Computed values

When Mg3CdHgSeTe4 in P1 is calculated with HSE06, the computed band gap is 2.13 eV.
We ran r2SCAN shifted to the HSE06 gap on SrIr₂P₂ in P3₂21 and found that its computed onset above band gap is 0.00 eV, its onset of direct absorption at 10 per μm is 0.78 eV, its direct absorption at 589 nm is 57 per μm and its efficiency of an ideal solar cell 0.5 μm thick by direct absorption is 19.7 %.
We ran r2SCAN on Ti3Al7 in C2/m and found that its bulk modulus is 117 GPa.
When FeB-type titanium monosilicide is calculated with rev-vdW-DF2, the density of states within about 0.2 eV of the Fermi level is 0.306 states/eV per atom.
When the (101̄0) MgSc₂SnO₆ surface in P3̄m1 (8.7 Å slab) is calculated with LDA, the computed smallest direct gap is 1.562 eV.
When Mg4RhIn3 in P4/mmm is calculated with r2SCAN (remark: metallic, and in good metals electrons carry most of the heat), the bulk over shear modulus is 2.87, the longitudinal sound speed is 3.90 km/s, the transverse sound speed is 1.90 km/s, the mean sound speed is 2.14 km/s, the Debye temperature is 232 K and the minimum lattice thermal conductivity is 0.57 W/(m K).
When bulk EuCd2Sb2 (P-3m1) is measured, the band gap is 0.52 eV (4 K, infrared transmission edge). We ran LDA on the (0001) EuCd₂Sb₂ surface in P3̄m1 (14.9 Å slab) and found that its computed band gap is 0.00 eV.
We ran r2SCAN+rVV10 on BaMgS2 in P21/c and found that its nearest neighbours (Mg–S) is 2.47 Å and its nearest neighbours (Ba–S) is 3.13 Å.
We ran r2SCAN+rVV10 on Na₃Tl₂NbSe₆ in C2/m and found that its unscreened plasma energy of free electrons is 1.89 eV, its least unscreened plasma energy over polarisations is 0.27 eV, its lowest plasmon is 15.01 eV, its sunlight absorbed by an opaque piece is 62 %, its daylight through a 10 nm film is 56 % and its width of hyperbolic range is 0.43 eV.
We ran r2SCAN+rVV10 with HSE06 band edges on As vacancy in In3AsSe6 in P-1 (in the growth that favours it most) and found that its formation energy with Fermi level at valence band top (charge +1) is 0.43 eV, its formation energy with Fermi level at valence band top (charge 0) is 1.62 eV, its formation energy with Fermi level at valence band top (charge -1) is 1.88 eV, its formation energy with Fermi level at valence band top (charge -2) is 3.02 eV and its formation energy with Fermi level at valence band top (charge -3) is 3.60 eV.
When TaCo₂Rh in P4/mmm is calculated with r2SCAN, the log moment slope with log volume is 2.00 and the hydrostatic bulk modulus is 218 GPa.
We ran r2SCAN on Sr3CuPtO6 in C2/c and found that its energy above hull is 0.0 meV/atom, its cohesive energy is 5.00 eV/atom, its density is 6.74 g/cm³ and its formation energy with spin-orbit coupling is -2.102 eV/atom.